Calculated properties

strontium yttrium oxide (No. 63); HSE06; calculated direct gap Eg^dir 4.76 eV [experiment: SrY2O4 (Pnma): band gap 6.1 eV (vacuum-ultraviolet reflectance)]
zinc-blende indium phosphide; HSE06; calculated min. direct gap 1.286 eV [experiment: band gap 1.35 eV (cubic (-43m))]
Hf2ZrS4Se2 (C2/m); r2SCAN+D3(BJ); K0 36 GPa
Cs2F5Pd (No. 123); HSE06; calculated direct gap Eg^dir 3.01 eV; density ρ 4.23 g/cm³
FeLiO5P (No. 67); r2SCAN+U (remark: the magnetic order is undecided); magnetization M 0.5 μ_B/atom
MgNiSe2 (No. 164); r²SCAN; calculated bandgap 1.0 eV
BAlP2 (P-4m2); PBEsol (remark: without LO-TO splitting); highest Γ-point phonon frequency 666 cm^-1
rock-salt scandium monosulfide (No. 225), (111) in-plane biaxial strain of +1%; PET-MAD-S 1.6 (machine-learned potential) (remark: without LO-TO splitting); highest Γ-point phonon frequency 319 cm^-1
CrF6NaSc (No. 7); r2SCAN+U; density ρ 3.26 g/cm³; energy relative to the most stable decomposition products 32 meV/atom
Sc3SnB (Pm-3m); PBEsol; magnetization M 0.0 μ_B/atom
Al2LaO6Y (No. 123); r²SCAN; lowest Γ-point phonon frequency excluding acoustic modes (imaginary reported as negative) -149.5 cm^-1
GeO6Sr2W (No. 146); r2SCAN+rVV10; density ρ 5.79 g/cm³; energy relative to the most stable decomposition products 177 meV/atom; cohesive energy of the solid 5.90 eV atom⁻¹